Calculated properties

Formula  Symmetry  Case  lab value  Theory  Remark  Result
orthorhombic Zn₂CdHgS₃Se  Amm2  -  -  r²SCAN  -  directionally averaged hole effective mass (harmonic mean) 0.293 mₑ; ω_max(Γ) of the simulation cell 300.5 cm⁻¹; energy relative to the composition-weighted average of Cd₃HgS₃Se and Zn₃HgS₃Se in their Amm2 forms 9.802 meV per atom
Ag2UO2(PO4)2  C2/m  -  -  r²SCAN  -  P 3p orbital occupancy per atom 1.0; phosphorus 3p band centre (filled states only, valence band top at zero) -5.52 eV; O 2p orbital occupancy per atom 4.8; oxygen 2p band centre (filled states only, valence band top at zero) -3.30 eV
rhombohedral intermetallic ScMg₄  R-3m  -  -  r²SCAN  -  magnetic moment 0.00 μ_B/atom
hexagonal intermetallic Co₅Pt  P-62m  -  -  r²SCAN  -  ⟨q_Bader⟩(Co) 0.18 e; ⟨q_Bader⟩(Pt) -0.90 e
(100)-oriented monoclinic In₅GaAs₂Sb₄ surface  C2  slab thickness = 20.1 Å  -  GGA-PBEsol  -  γ_surf 0.45 J m-2
orthorhombic hafnium aluminum carbide (HfAlC)  Pmma  -  -  GGA-PBEsol  -  magnetic moment 0.00 μ_B/atom
monoclinic Li₄Nb₄SO₇  Cm  ε_biax = +0.75% in the (001) plane  -  HSE  -  calculated lowest direct band-gap energy E_dir 2.253 eV
monoclinic intermetallic HfIr₂  C2/m  -  -  r²SCAN  -  L* 77; CIE a* 0.00; b* coordinate in CIELAB colour space -2; C* 2
In4B  R-3  -  -  r²SCAN  -  mean atomic volume 23.7 Å^3/atom
tetragonal Sc₂V₂Ge₂C  I4/mmm  -  -  r²SCAN  -  distance between the nearest vanadium and carbon atoms 1.99 Å; distance between the nearest scandium and carbon atoms 2.27 Å; distance between the nearest vanadium and germanium atoms 2.70 Å
tetragonal Ag₂AuSiSe₄  I-42m  -  -  r²SCAN+rVV10  -  mean atomic volume 24.4 Å^3/atom
tetragonal intermetallic LaNpSn₆  P4/mmm  -  -  r²SCAN  -  La 5d orbital occupancy per atom 2.4; centroid of the occupied La 5d PDOS (EF = 0) -3.00 eV; La 4f orbital occupancy per atom 0.2; centroid of the occupied La 4f PDOS (EF = 0) -1.18 eV; Np 6d orbital occupancy per atom 2.6; centroid of the occupied Np 6d PDOS (EF = 0) -3.33 eV
trigonal caesium hexahydroperoxostannate  P-3  -  -  r²SCAN+rVV10 shifted to the HSE06 gap  -  static refractive index n(0) 1.66; ion-clamped dielectric constant 2.74; index of refraction at 589 nm 1.67; birefringence in the long-wavelength limit 0.014; Δn at 589 nm 0.013; Abbe's number 53
monoclinic Sc₄GePTe₂  P2/m  -  -  r²SCAN  -  Sc 3d orbital occupancy per atom 1.8; centroid of the occupied Sc 3d PDOS (EF = 0) -2.72 eV; Ge 4s orbital occupancy per atom 1.4; centroid of the occupied Ge 4s PDOS (EF = 0) -8.61 eV; Ge 4p orbital occupancy per atom 3.4; centroid of the occupied Ge 4p PDOS (EF = 0) -2.11 eV
monoclinic cesium lithium neptunium selenide (Cs₂Li₂NpSe₄)  C2/m  -  -  r²SCAN+rVV10  -  mh* along b 1.9 mₑ; hole effective mass at 6° from the a axis 3.4 mₑ; hole effective mass at 6 degrees from the direction perpendicular to the ab plane 22 mₑ
cubic InP(110) covered by cubic Y₂Ti₂O₇(110)  -  -  -  r²SCAN+rVV10  -  W_sep 0.402 J m-2; minimum atom–atom distance between film and substrate 1.66 Å; interfacial dipole shift -1.62 eV
orthorhombic Cs₂PbBrI₃  Immm  ε_biax = +1.6% in the (001) plane  -  GGA-PBEsol  -  mean atomic volume 50.5 Å^3/atom
monoclinic Ba₂ZnO₃(001) covered by trigonal PtSe₂(0001)  -  -  -  r²SCAN+rVV10  -  minimum atom–atom distance between film and substrate 2.27 Å; interfacial dipole shift 1.34 eV
BaSr3Mg  C2/m  -  -  r²SCAN  -  density of states at the Fermi energy 0.95 per eV per atom
triclinic MoP₄O₁₂  P-1  -  -  r²SCAN+U  -  average QTAIM atomic volume of Mo 10.5 Å³; average QTAIM atomic volume of P 2.9 Å³; average QTAIM atomic volume of O 16.1 Å³
trigonal lanthanum copper antimonide (LaCu₃Sb₂)  P-3m1  -  -  HSE  doubtful: it includes the strain energy of another functional's geometry  formation energy per atom -0.54 eV per atom
tetragonal vanadium(IV) oxide  P4/nmm  -  VO2 (monoclinic M1, P21/c): bulk modulus = 194 GPa (single crystal, 300 K, single-crystal XRD equation of state)  r²SCAN+D4  -  bulk elastic modulus 111 GPa
Au2CuGa  P4/mmm  -  -  r²SCAN  -  imaginary dielectric function ε2 (interband only) at 0.5 eV 56; imaginary dielectric function ε2 (interband only) at 0.75 eV 25; imaginary dielectric function ε2 (interband only) at 1 eV 13; imaginary dielectric function ε2 (interband only) at 1.25 eV 14; imaginary dielectric function ε2 (interband only) at 1.5 eV 17; imaginary dielectric function ε2 (interband only) at 2 eV 13
monoclinic lithium indium chromium chloride (Li₃In₃CrCl₈)  C2/m  -  -  r²SCAN+U  -  saturation magnetization 0.13 T
tetragonal intermetallic La₂Ir₃AgSn₄  P-4m2  -  -  r²SCAN  -  average QTAIM atomic volume of La 22.8 Å³; average QTAIM atomic volume of Ir 26.3 Å³; average QTAIM atomic volume of Ag 20.4 Å³; average QTAIM atomic volume of Sn 20.2 Å³
(100)-oriented pyrite-type iron diselenide surface  -  Se-terminated, with Fe beneath  -  r²SCAN  -  surface relaxation Δz of the outer Se atoms (relative to the slab center, outward positive) -0.02 Å
fcc Cu(111) covered by AlB2-type YSi₂(10-10), coincidence cell 2  -  -  -  r²SCAN+rVV10  -  W_sep 2.59 J m-2; minimum atom–atom distance between film and substrate 2.19 Å; contact potential difference (CPD) -0.280 eV
PdReCl6  C2/m  -  -  r²SCAN+rVV10  -  E_above_hull 43 meV per atom; energy of cohesion 3.32 eV per atom; D_calc 4.42 g/cm³; ΔEf with SOC -0.777 eV per atom
monoclinic Pb₄SiO₄Br₄  P2₁/c  -  -  r²SCAN  -  E_above_hull 0.0 meV per atom; energy of cohesion 4.14 eV per atom; D_calc 6.57 g/cm³; ΔEf with SOC -1.538 eV per atom
Sc3Pd4Ga  P4/mmm  -  -  r²SCAN  -  N_3d(EF) of Sc in states/(eV·Sc atom) 0.64; N_4d(EF) of Pd in states/(eV·Pd atom) 0.20; N_4s(EF) of Ga in states/(eV·Ga atom) 0.077; N_4p(EF) of Ga in states/(eV·Ga atom) 0.48
triclinic USeCl  P-1  -  -  r²SCAN+rVV10  -  magnetic moment 1.00 μ_B/atom
monoclinic cesium rubidium cobalt chloride (CsRbCoCl₄)  P2₁/m  -  -  r²SCAN+U+rVV10  -  mean atomic volume 30.6 Å^3/atom